Calculated properties

crystal; space group; system; method; remark; result; observed
ZnSiAsP; I2_12_12_1, orthorhombic; positive charge carriers (holes); HSE06 + SOC; -; "maximum S²σ/τ at 300 K for abs(S) ≥ 100 μV/K 11 ×10¹⁰ W/(m K² s); maximum S²σ/τ at 600 K for abs(S) ≥ 100 μV/K 41 ×10¹⁰ W/(m K² s)"; -
In3AsP2; Cc, monoclinic; substitutional sulfur impurity at the phosphorus site, at (0.38, 0.42, 0.13), Wyckoff 4a; r²SCAN+rVV10 with HSE06 band edges; -; "(0/1+) charge transition level above the VBM 1.06 eV; donor ionization energy (0/1+) 0.01 eV"; -
CuRh3Y4; P4/mmm, tetragonal; -; DFT (r2SCAN); -; Fermi-level density of states 0.59 per eV per atom; -
MAB phase AlMn2B2 (010); -; -; DFT (r2SCAN); -; surface energy γ 1.92 J/m²; -
GaZnNO; Pca2_1, orthorhombic; uniaxial [100] strain of -3%; PET-OMat-S (machine-learned potential); -; "strain energy E_s 6.630 meV per atom; uniaxial stress (+ tensile, − compressive) -5.790 GPa"; -
alpha-Al2O3; R-3c, rhombohedral; substitutional carbon impurity at the oxygen site; r²SCAN with HSE06 band edges; further charges may be stable; "donor ionization energy (0/1+) 5.02 eV; acceptor ionization energy (1-/0) 3.59 eV"; -
GaInSc2O6; P-3m1, trigonal; -; DFT-PBEsol; -; bulk modulus 168 GPa; -
RbAgScBr6; P312; -; r²SCAN+rVV10; -; "Ag magnetic moment 0.29 μB; Br magnetic moment 0.09 μB"; -
HfGeSe3; Pnma; -; r²SCAN and r²SCAN+rVV10; -; static k value 17.5; -
Cs2KBO3; C2; -; DFT (r2SCAN); -; "avg. Bader vol. (Cs) 35.6 Å³; avg. Bader vol. (K) 19.4 Å³; avg. Bader vol. (B) 1.8 Å³; avg. Bader vol. (O) 18.5 Å³"; -
chalcopyrite GaCuS2; -; -; DFT (r2SCAN); -; "lattice thermal conductivity κ_a at 300 K from r2SCAN BTE calculations 10.65 W m⁻¹ K⁻¹; lattice thermal cond. κ_latt ∥ b (T = 300 K, r2SCAN, Boltzmann eq.) 10.65 W m⁻¹ K⁻¹; r2SCAN BTE lattice thermal conductivity along c at 300 K 11.91 W m⁻¹ K⁻¹; thermal-conductivity-weighted median phonon mean free path at 300 K from r2SCAN BTE calculations 218.1 nm; isotropic average of the lattice thermal conductivity tensor at 300 K without isotopic disorder (phonon Boltzmann equation, r2SCAN meta-GGA) 11.14 W m⁻¹ K⁻¹; r2SCAN BTE 4ph share of heat-carrying phonon scattering at T = 300 K 13.7 %"; thermal conductivity = 9.3 W/(m K) (295 K)
SnRh5Sc2B2; P4/mbm, tetragonal; -; DFT (r2SCAN); -; calculated band gap in the presence of spin-orbit coupling 0.00 eV; -
EuTlS2; R-3m, rhombohedral; neutral thallium-site vacancy, Tl-rich limit; r²SCAN+rVV10; -; "formation energy before relaxation 2.11 eV; total magnetic moment change ΔM 0.0 μB"; -
Ti4CAs2N; P-3m1, trigonal; -; DFT (r2SCAN); -; "average net Bader charge per Ti atom 1.59 e; average net Bader charge per C atom -2.02 e; average net Bader charge per As atom -1.22 e; average net Bader charge per N atom -1.89 e"; -
α-MnSO4; -; -; r²SCAN+U; -; "elastic constant C44 38.0 GPa; elastic constant C55 49.0 GPa; elastic constant C66 30.5 GPa"; -
Cu3Sr2O5; Cmmm, orthorhombic; -; DFT (r2SCAN); -; minimum optical phonon frequency ω_min at the Γ point (imaginary modes negative) 63.39 1/cm; -